Task: estimate the r2SCAN result for CaZrO [P-3m1].
Answer: heat of formation -1.89 eV per atom

Task: estimate the r²SCAN+rVV10 result for a-P14Se47Te39 (remark: a learned potential made the glass; its conductivities tend to be high).
Answer: κ_min (Cahill-Pohl, 300 K) 0.25 W/(m K), high-temperature k_min from the Cahill model 0.25 W/(m K), longitudinal elastic wave speed 2.19 km s⁻¹ and shear-wave velocity VS 1.18 km s⁻¹

Task: estimate the HSE06 + SOC result for holes in C8H4O4Sn [C2] (remark: The holes are so heavy that they may hop rather than move in bands, which the calculation assumes).
Answer: 900 K Seebeck coefficient when doped to 1e+18 carriers per cubic centimeter 764 μV/K, 900 K Seebeck coefficient when doped to 1e+19 carriers per cubic centimeter 566 μV/K, 900 K Seebeck coefficient when doped to 1e+20 carriers per cubic centimeter 366 μV/K and 900 K Seebeck coefficient when doped to 1e+21 carriers per cubic centimeter 157 μV/K

Q: What does r²SCAN+rVV10 with HSE06 band edges give for Pm-3m YMg(110) on Pn-3m Cu2O(110) (remark: this method failed a lab check: a barrier's change between two metals on one substrate)?
A: The Schottky barrier Φn is 0.36 eV and the Schottky barrier Φp is 1.60 eV.

Task: estimate the r2SCAN result for Au3ZnSb2 [I4/mmm, #139].
Answer: volume 21.9 Å³/atom

Task: estimate the r²SCAN+rVV10 result for Ca2SnTe3 [P-3m1, #164].
Answer: distance between the nearest calcium and tellurium atoms 3.17 angstrom and distance between the nearest tin and tellurium atoms 3.19 angstrom

Q: What does HSE06 give for AgTeS [P1]?
A: The calculated lowest direct bandgap is 1.01 eV, the calculated electronic band gap Eg with SOC included is 0.78 eV and the calculated lowest direct energy gap with spin–orbit effects is 1.03 eV.

Task: estimate the r²SCAN+rVV10 with HSE06 band edges result for the cubic PbTiO3(110)/tetragonal CuInS2(110) heterojunction.
Answer: hole barrier from PbTiO3 into CuInS2 -1.54 eV and electron barrier from CuInS2 into PbTiO3 -0.0181 eV

Q: What does HSE06 + SOC give for an In0.6875Al0.3125As0.375P0.625/In0.125Al0.1875Ga0.6875As heterostructure on a (001) InP substrate?
A: The electron barrier from In0.6875Al0.3125As0.375P0.625 into In0.125Al0.1875Ga0.6875As is -0.238 eV, the hole barrier from In0.6875Al0.3125As0.375P0.625 into In0.125Al0.1875Ga0.6875As is -0.411 eV, the calculated bandgap of In0.6875Al0.3125As0.375P0.625 is 1.554 eV and the calculated bandgap of In0.125Al0.1875Ga0.6875As is 0.905 eV.

Task: estimate the r²SCAN+U result for VB2O4 [C2/c, #15] (remark: without LO-TO splitting).
Answer: highest-frequency Γ mode without LO–TO splitting 1130 cm-1

Task: estimate the HSE06 result for Ca2PdScO6 [P21/c].
Answer: calculated lowest direct bandgap 0.36 eV

Task: estimate the r²SCAN+U+rVV10 result for CsCr(NH3)6(ClO4)2Cl2 [R-3, #148].
Answer: energy above the ground-state hull 406 meV per atom and mass per unit volume 2.26 g/cc

Task: estimate the r2SCAN result for CuAl [C2/m].
Answer: zz component of the Cu electric-field-gradient tensor in its principal axis system -0.38 ×10²¹ V/m², electric field gradient asymmetry η at the copper nucleus 0.77, Cu quadrupolar coupling magnitude 2.00 MHz, position of the highest-frequency peak in the copper NQR spectrum 1.09 MHz, zz component of the Al electric-field-gradient tensor in its principal axis system -0.49 ×10²¹ V/m² and electric field gradient asymmetry η at the aluminum nucleus 0.01

Q: What does r²SCAN+rVV10 give for Cs2Se3 [Cmc21, #36] (300 K)?
A: The median phonon mean free path for heat conduction is 12 nm, the median heat-carrier speed is 1.2 km s⁻¹ and the median τ of heat-carrying phonons is 9.4 ps.

Q: What does r2SCAN give for Ca2AgGa12 [P4/nbm, #125]?
A: The Ca 3d partial density of states at the Fermi level per eV per Ca atom is 0.22, the Ag 4d partial density of states at the Fermi level per eV per Ag atom is 0.050, the Ga 4s partial density of states at the Fermi level per eV per Ga atom is 0.048 and the Ga 4p partial density of states at the Fermi level per eV per Ga atom is 0.18.

Task: estimate the PBEsol result for Zr2FeZn [P4/mmm].
Answer: average DOS within approximately ±0.4 eV of the Fermi level 0.747 states/eV per atom, spin polarisation in the vicinity of the Fermi level 15.11 % and highest spin moment of any atom 0.794 Bohr magnetons

Q: What does r2SCAN give for RhPtZnGa [F-43m, #216]?
A: The distance between the nearest platinum and gallium atoms is 2.62 angstrom, the distance between the nearest platinum and zinc atoms is 2.62 angstrom and the distance between the nearest rhodium and zinc atoms is 2.62 angstrom.

Task: estimate the r²SCAN+rVV10 with HSE06 band edges result for Zr vacancy in 1T-ZrS2 [P-3m1] (in the growth that favours it most) (remark: further charges may be stable).
Answer: ΔEf(q = -4) with the Fermi energy at the VBM 8.45 eV

Q: What does r²SCAN+rVV10 give for KBeInCl4 [P21/m]?
A: The volume is 25.4 Å³/atom.

Q: What does r2SCAN give for Nd2MoC2 [P42/mnm, #136] (remark: metallic, and in good metals electrons carry most of the heat)?
A: The bulk-to-shear modulus ratio is 1.89, the longitudinal wave velocity is 5.37 km s⁻¹, the shear-wave speed cs is 2.99 km s⁻¹, the Debye sound velocity vD is 3.33 km s⁻¹, the Debye temperature is 381 K and the κ_min is 0.93 W/(m K).

Q: What does r2SCAN give for La3Ir2O [C2/c, #15]?
A: The zz component of the O electric-field-gradient tensor in its principal axis system is 2.90 ×10²¹ V/m², the electric field gradient asymmetry η at the oxygen nucleus is 0.33, the O quadrupolar coupling magnitude is 1.80 MHz and the position of the highest-frequency peak in the oxygen NQR spectrum is 0.528 MHz.

Q: What does r2SCAN give for Cu(O2)(SeO3) [P212121, #19]?
A: The energy above the ground-state hull is 123 meV per atom, the cohesion energy is 3.42 eV per atom and the mass per unit volume is 3.63 g/cc.

Q: What does HSE06 + SOC give for hole transport in LaNbO4 [P2/c, #13]?
A: The 300 K Seebeck coefficient when doped to 1e+18 carriers per cubic centimeter is 604 μV/K, the 300 K Seebeck coefficient when doped to 1e+19 carriers per cubic centimeter is 407 μV/K, the 300 K Seebeck coefficient when doped to 1e+20 carriers per cubic centimeter is 223 μV/K and the 300 K Seebeck coefficient when doped to 1e+21 carriers per cubic centimeter is 100 μV/K.

Task: estimate the r2SCAN result for Cr2Pt9Ge [P4/mmm, #123].
Answer: heat of formation -0.29 eV per atom

Q: What does r2SCAN give for the (001) face of Ba6Ge5N2 [Pmmn, #59] (outermost layer 2 Ba, subsurface BaGe2)?
A: The average surface stress (fxx + fyy)/2 (positive in tension) is 0.6 N/m.

In experiments on Cs2NaYI6 (P21/c), the optical gap is 3.65 eV (powder, diffuse reflectance).
Task: estimate the HSE06 result for Cs2NaYI6 [Fm-3m, #225].
Answer: calculated lowest direct bandgap 4.14 eV, calculated electronic band gap Eg with SOC included 3.90 eV and calculated lowest direct energy gap with spin–orbit effects 3.90 eV

Q: What does r²SCAN + SOC give for conduction electrons in InRhO3 perovskite (remark: The undoped crystal's own electrons and holes change the coefficient by 10 μV/K or more up to 10¹⁹ per cm³ at 900 K, and the second set's often at heavier doping and lower temperature too. Those values hang on the gap, and on giving electrons and holes the same relaxation time. r2SCAN usually makes a gap too narrow. HSE06 gives these bands a gap of 2.17 eV)?
A: The 600 K Seebeck coefficient when doped to 1e+18 carriers per cubic centimeter is -710 μV/K, the 600 K Seebeck coefficient when doped to 1e+19 carriers per cubic centimeter is -515 μV/K, the 600 K Seebeck coefficient when doped to 1e+20 carriers per cubic centimeter is -330 μV/K and the 600 K Seebeck coefficient when doped to 1e+21 carriers per cubic centimeter is -168 μV/K.

Task: estimate the PBEsol+DMFT result for NiSbTe [P213].
Answer: largest persistent d-electron local moment in the paramagnet 0.095 Bohr magnetons, max. instantaneous d moment 0.995 Bohr magnetons and m*/m_band 1.214

Q: What does r²SCAN with HSE06 band edges give for a v(Ba) center in BaPt2S3 [P41212, #92] (growth conditions most conducive to defect formation) (remark: further charges may be stable)?
A: The ΔHf (EF = E_VBM + Eg/2) is 0.62 eV.

Task: estimate the r²SCAN+rVV10 result for YbCmSe3 [Cmcm, #63].
Answer: Yb 5d partial density of states at the Fermi level per eV per Yb atom 0.041, Yb 4f partial density of states at the Fermi level per eV per Yb atom 2.23, Fermi-level density of states projected onto Cm 6d orbitals (eV⁻¹ per Cm atom) 0.031, Fermi-level density of states projected onto Cm 5f orbitals (eV⁻¹ per Cm atom) 0.032 and Se 4p partial density of states at the Fermi level per eV per Se atom 0.25

Experiment gives Ag2(NO3)Br (Pnma) a density of 5.2 g/cm³ (single crystal).
Task: estimate the r2SCAN result for Ag2(NO3)Br [Pnma, #62].
Answer: energy above the ground-state hull 0.0 meV per atom, cohesion energy 3.26 eV per atom and mass per unit volume 5.34 g/cc

Task: estimate the r²SCAN+rVV10 result for (H3O)Nd(SO4)2 [P21/c, #14] (remark: without LO-TO splitting).
Answer: highest-frequency Γ mode without LO–TO splitting 3296 cm-1